Task: estimate the RPBE result for rhombohedral Bi (space group R-3m).
Answer: bulk elastic modulus 20 GPa
Experimentally, it has a bulk modulus of 31.6 GPa.

Q: What does r2SCAN meta-GGA give for the Ba-Cu-Zn compound Ba₂CuZn₂ (space group C2/m)?
A: The spectral width of the hyperbolic regime is 0.00 eV and the ⟨ε2^inter⟩ (800–2500 nm) is 41.

Task: estimate the GAM result for CZTSe (space group I4̄2m).
Answer: volume per atom 26 Å³ per atom
Experiment gives Cu2ZnSnSe4 (I-42m) a volume of 22.93 Å³/atom (diffraction).

Q: What does r2SCAN+U give for Mg₃Cr₄P₆O₂₄ (space group P1̄)?
A: The volume per atom is 11 Å³ per atom.

Task: estimate the DFT (PBEsol) result for the neutral point defect Nᵢ in BaSrRhGe (barium strontium rhodium germanide) (space group R3m) (28-atom cell).
Answer: mean density of states in a window of roughly ±0.4 eV centred on EF 0.890 states/eV per atom

Q: What does r2SCAN+rVV10 give for C₁₂H₁₇ClFNO (space group P2₁)?
A: The shortest H–O bond length is 0.98 angstrom, the shortest H–N bond length is 1.03 angstrom, the shortest C–H bond length is 1.08 angstrom, the shortest C–F bond length is 1.36 angstrom, the closest C–C contact distance is 1.38 angstrom and the shortest H–Cl bond length is 2.09 angstrom.

Task: estimate the r2SCAN meta-GGA result for La2Ag2GeSi (space group P-6m2).
Answer: density of states at the Fermi level 0.13 per eV per atom

Task: estimate the r2SCAN meta-GGA result for NaSrRuO4 (space group I4mm).
Answer: shortest Ru–O bond length 1.88 angstrom, shortest Na–O bond length 2.39 angstrom and shortest Sr–O bond length 2.39 angstrom

Q: What does r2SCAN meta-GGA give for Hf3C2N (space group P-3m1)?
A: The ħω_p (intraband, unscreened) is 5.48 eV, the minimum unscreened plasma energy over polarizations is 4.28 eV, the energy of the lowest plasmon mode is 17.69 eV, the onset of interband transitions is 0.57 eV, the absorptance averaged over the solar spectrum in the opaque limit is 51 % and the visible light transmission (VLT) through a 10 nm film is 59 %.

Task: estimate the DFT (PBEsol) result for a (101̄1)-oriented surface of Ir-Sn compound Ir₃Sn₄ (space group R3̄m) (3.6 Å film).
Answer: mean density of states in a window of roughly ±0.2 eV centred on EF 0.685 states/eV per atom

Task: estimate the DFT-LDA result for Sr2MgGa7 (space group P-4m2).
Answer: mean density of states in a window of roughly ±0.4 eV centred on EF 0.260 states/eV per atom

Q: What does DFT (PBEsol) give for ordered Cd₀.₂₅Hg₀.₂₅Zn₀.₅S (space group Ama2)?
A: The harmonic mean of the directional hole effective masses is 0.272 mₑ and the energy relative to the I4̄ ordering is 15.81 meV per atom.

Task: estimate the r2SCAN meta-GGA result for ZrTiN2 (space group R-3m).
Answer: net spin moment 0.0 Bohr magnetons per atom

Task: estimate the HSEsol result for the Ta-Cu compound TaCu₂ (space group I4/mmm).
Answer: volume per atom 14 Å³ per atom

Q: What does AM05 give for Ca₂HFCl₂ (space group P4̄m2)?
A: The harmonic mean of the directional hole effective masses is 1.350 mₑ.

Q: What does r2SCAN+U give for Sr2BiCrO6 (space group C2/m)?
A: The energy above the hull (EAH) is 83 meV per atom, the density is 6.78 g/cm³ and the formation energy E_f calculated with spin–orbit coupling (SOC) is -2.283 eV per atom.

Task: estimate the r2SCAN+rVV10 result for BaSrTl4Se4 (space group P2/m).
Answer: average distance from the Se site to its 6 nearest neighbors 3.122 angstrom

Q: What does r2SCAN+U give for MgCr₂P₂O₈ (space group P1̄)?
A: The E_f is -2.5 eV per atom.

Q: What does r2SCAN meta-GGA give for ordered Mg₀.₇₅Hg₀.₂₅Te (space group I4̄2m)?
A: The bulk elastic modulus is 38 GPa.

Q: What does MS-PBEl give for a (110)-oriented surface of Ti-Nb-In compound Ti₂NbIn (space group Fm3̄m) (9.2 Å film) (remark: doubtful: it includes the strain energy of another functional's geometry)?
A: The surface energy per unit area is 1.9 J m-2.

Task: estimate the HSE06 hybrid DFT result for CsKH2Br4 (space group I422).
Answer: a 7.653 angstrom, unit-cell parameter c 9.012 angstrom, density 3.106 g/cm³ and average nearest-neighbour interatomic distance 2.190 angstrom

Q: What does r2SCAN+U give for silver jarosite (AgFe₃S₂O₁₄H₆)?
A: The main component Vzz of the EFG tensor at Ag is -4.56 ×10²¹ V/m², the η of the EFG at Ag is 0.03, the main component Vzz of the EFG tensor at Fe is 5.23 ×10²¹ V/m², the η of the EFG at Fe is 0.24, the main component Vzz of the EFG tensor at H is 3.76 ×10²¹ V/m² and the η of the EFG at H is 0.06.

Q: What does r2SCAN meta-GGA give for the Eu-Cd-Pb compound EuCdPb (space group P6₃mc) (remark: metallic, and in good metals electrons carry most of the heat)?
A: The Pugh ratio (K/G) is 1.49, the longitudinal wave velocity is 2.95 km s⁻¹, the vt is 1.76 km s⁻¹, the average elastic wave velocity vm is 1.95 km s⁻¹, the TD is 188 K and the κ_min is 0.38 W m-1 K-1.

Q: What does r2SCAN meta-GGA give for HfMoN (hafnium molybdenum nitride) (space group P4/nmm)?
A: The ħω_p (intraband, unscreened) is 4.97 eV, the minimum unscreened plasma energy over polarizations is 4.40 eV, the energy of the lowest plasmon mode is 23.14 eV, the absorptance averaged over the solar spectrum in the opaque limit is 50 %, the visible light transmission (VLT) through a 10 nm film is 35 % and the spectral width of the hyperbolic regime is 0.00 eV.